Within r2SCAN, Zr₂AgH₂ (I4/mmm) is found to have a density of 7.14 g/cm^3, a formation energy with respect to competing phases of 92 meV atom⁻¹, an E_coh per atom of 4.12 eV/atom and a DOS(EF) of 0.72 per eV per atom.

Within LDA, Ta₂NbN₃ (P6̄) ((101̄0) in-plane biaxial strain of -0.5%) is found to have a calculated energy gap of 0.00 eV.

lutetium oxyfluoride (Pca2₁) was studied in r2SCAN, where its magnetization M equals 0.00 μB per atom.

InB₃N₄ (P4̄3m) ((001) in-plane biaxial strain of +1.5%) was studied in PBEsol, where its mh* (harmonic average over directions) equals 1.068 m0, its G_VRH equals 144.3 GPa, its E_Hill equals 365.1 GPa, its energy relative to the unstrained structure equals 5.098 meV atom⁻¹ and its mean in-plane stress σ∥ (positive = tensile) equals 7.028 GPa.

Within PBE+D3(BJ), a sheet of LiOH (P4/nmm) (1 layer) is found to have a cleavage energy Ecl of 0.43 J m-2.

Within PBEsol, antifluorite lithium sulfide (under 20 GPa) is found to have a G_VRH of 45.32 GPa, an E_Hill of 119.6 GPa, a C11 of 160.7 GPa, a C12 of 85.72 GPa and a C44 of 51.44 GPa.

sphalerite-type cadmium selenide was studied in r2SCAN, where its calculated energy gap equals 1.02 eV. Measurements on it find a band gap of 1.7 eV (sphalerite, 300 K, direct).

Within Vashishta (force field), ZB indium phosphide (-1.2% [111] uniaxial strain) is found to have an energy relative to the unstrained structure of 1.071 meV atom⁻¹ and a σ_uniaxial (tensile > 0) of -1.121 GPa.

perovskite-type YRh3B (Pm-3m) (on the lattice of LaRh3B) was studied in PBEsol, where its calculated energy gap equals 0.00 eV. In the lab, unstrained YRh3B (Pm-3m) shows a band gap of 0 eV (a metal, no gap).

Within HSE06, half-Heusler LiMgBi is found to have a calculated minimum direct energy gap of 1.12 eV and a calculated band gap with SOC of 0.48 eV. Experiment gives it a band gap of 0.4 eV (antifluorite type).

Within r2SCAN, Ba₂PdPt₂B₂ (C2/m) is found to have a density of 10.07 g/cm^3, a formation energy with respect to competing phases of 94 meV atom⁻¹, an E_coh per atom of 5.17 eV/atom and a DOS(EF) of 0.40 per eV per atom.

Within r2SCAN, RbNaGe2I6 (P21) is found to have a mean atomic volume of 38.1 A^3/atom.

LiPd₂H₂ (P3̄m1) was studied in PBEsol, where its mean atomic volume equals 9.5 A^3/atom.

calcium carbonate (P3₂21) (gap: HSE06, wavelength: 589, thickness: 500) was studied in r2SCAN with independent particles and HSE06's gap, where absorption reaches 1 per μm (remark: by direct transitions alone, 0.05 eV above the indirect gap), where its photon energy at which the absorption coefficient reaches 1 μm⁻¹ equals 7.41 eV.

Within r2SCAN, scandium monosulfide (Fm3̄m) (in the ScSe lattice) is found to have a density of electronic states g(E) within roughly 0.2 eV on either side of the Fermi level of 0.647 states/eV per atom, an average Fermi velocity of 6.262 10⁵ m/s, an unscreened plasma energy averaged over polarisation directions of 5.863 eV and an orientation-averaged ρλ product of 9.499 10⁻¹⁶ Ω m².

Within r2SCAN, Cs2MgPb (Cmcm) is found to have a mean atomic volume of 49.1 A^3/atom.

Within HSE06, Ba₂PdTeO₆ (Fm3̄m) is found to have a mean atomic volume of 14.1 A^3/atom.

Within PET-OMAD-S (machine-learned potential), lead metatantalate (P3̄1m) is found to have a C44 of 36.19 GPa, a polycrystalline Poisson's ratio ν (Hill average) of 0.313, an isotropic aggregate VP of 4.245 km/s, a transverse acoustic velocity vT in polycrystalline form of 2.216 km/s and a ΘD (elastic) of 303.5 K.

Cs3SnTe (P63/mmc) was studied in PBE, where its magnetization M equals 0.00 μB per atom.

perovskite lanthanum tungsten nitride was studied in GW (G0W0@r2SCAN), where its calculated energy gap equals 1.94 eV. As measured, it has a band gap of 1.2 eV (powder).

Within r2SCAN+rVV10, CsSn₂Cl₅ (I4/mcm) is found to have a density of 3.79 g/cm^3, a formation energy with respect to competing phases of -12 meV atom⁻¹ and an E_coh per atom of 3.33 eV/atom.

Within LDA, a sheet of α-GeSe (Pnma) (2 layers) is found to have a cleavage energy Ecl of 0.47 J m-2.

tin monosulfide (Ama2) was studied in HSE06 with spin-orbit coupling, where its calculated energy gap equals 0.69 eV. In experiments on SnS (Pnma), the band gap is 1.1 eV.

c-boron nitride (-4.5% (001) biaxial strain, out-of-plane dimension fixed) was studied in GW (G0W0@PBE), where its calculated energy gap equals 5.71 eV. When unstrained BN (cubic, F-43m) is measured, the band gap is 6.1 eV.

Within r2SCAN, LiCaC2N (Cm) (no spin) is found to have a formation energy from the elements of -0.55 eV/atom.

CuRhTa₂S₄ (P1̄) (NM calculation) was studied in r2SCAN, where its calculated energy gap equals 0.00 eV.

ZrNiCuSn (F-43m) was studied in PBE, where its formation energy from the elements equals -0.37 eV/atom.

Within VASP (PBEsol), a crystal of GaP with beryllium doping of 10^15.3 per cm³, thermally annealed at 550 °C following 600 °C growth at anion share 0.57 under hydrogen at 10^−1 bar is found to have a log10 hole carrier concentration (cm-3) of 15.30 and a dopant supersaturation of -1.21 eV.

CaBi₂Te₂S₂ (R3̄m) was studied in rev-vdW-DF2, where its density equals 6.31 g/cm^3 and its formation energy with respect to competing phases equals 20 meV atom⁻¹.

NaOH (Pmn21) was studied in r2SCAN, for one domain at 0 K, where its magnitude of the longitudinal piezoelectric coefficient d33 along c equals 28.3 pC/N.

Within HSE06, CsNaSe (P4/nmm) is found to have a calculated minimum direct energy gap of 3.23 eV.

Within r2SCAN+rVV10, ordered K₁.₅Na₀.₅WTcO₆ (R3̄m) is found to have a formation energy from the elements of -2.18 eV/atom.